Compound	Symmetry	Case	Theory	Remark	Formation energy [eV per atom]	lab value
OsRe2I9	P21/m	-	r²SCAN+rVV10	-	0.0	-
TaCuAl2	P4/mmm	-	DFT-HSE06	doubtful: it includes the strain energy of another functional's geometry	-0.3	-
ScGa	Cmcm	-	DFT-r2SCAN	-	-0.7	-
monoclinic BiBa2SbO6	Cm, no. 8	(2+2) SL	DFT-PBEsol	-	-2.1	-
ZrTi2N4	Cmcm	-	DFT-r2SCAN	-	-1.7	-
orthorhombic GaSr2AsSe5	Cmc2_1, no. 36	-	r²SCAN+rVV10	-	-1.3	-
orthorhombic GaAlMgO4	Imma, no. 74	-	DFT-PBEsol	-	-2.6	-
tetragonal Pt2YMg2	I4/mmm, no. 139	-	DFT-r2SCAN	-	-0.9	-
orthorhombic In3PtMg6	Pnnm, no. 58	-	DFT-r2SCAN	-	-0.3	-
orthorhombic FeHfP	Pnma, no. 62	-	DFT-PBEsol	-	-1.2	-
Ca3Sn2S7	P63	-	r²SCAN+rVV10	-	-1.4	-
cubic Mn3O4H2	I2_13, no. 199	-	r²SCAN+U	-	-1.6	-
carbon dioxide phase III	-	-	RPA@r²SCAN	-	-1.4	-
tetragonal PtThLi	P4/nmm, no. 129	-	DFT-r2SCAN	-	-0.9	-
orthorhombic SnMoV4	Cmmm, no. 65	-	DFT-r2SCAN	-	0.0	-
monoclinic Ba2C2Br	C2/c, no. 15	-	MACE-MPA-0 (machine-learned potential)	-	-0.8	-
rhombohedral BaPb2H2(CO3)2	R-3m, no. 166	-	r²SCAN+rVV10	-	-1.5	-
tetragonal Cu2CaP2	P4/nmm, no. 129	-	DFT-r2SCAN	-	-0.6	-
orthorhombic PdRb2Cl3F	Amm2, no. 38	-	r²SCAN+rVV10	-	-1.8	-
rhombohedral magnesium niobate	R3, no. 146	-	DFT-r2SCAN	-	-2.9	MgNb2O6 (Pbcn): formation enthalpy -2576 kJ/mol (powder, DSC heat of reaction of MgO with Nb2O5)
cubic PbCaRb2Br6	Fm-3m, no. 225	-	PET-OMAD-S (machine-learned potential)	-	-1.7	-
orthorhombic sodium magnesium fluoride	Pnma, no. 62	-	SCAN	-	-3.6	formation enthalpy -1716 kJ/mol (298 K)
tetragonal AgAuSc	I4mm, no. 107	-	OFR2	-	-0.6	-
monoclinic Rh2Ca2B	C2/c, no. 15	-	DFT-r2SCAN	-	-0.5	-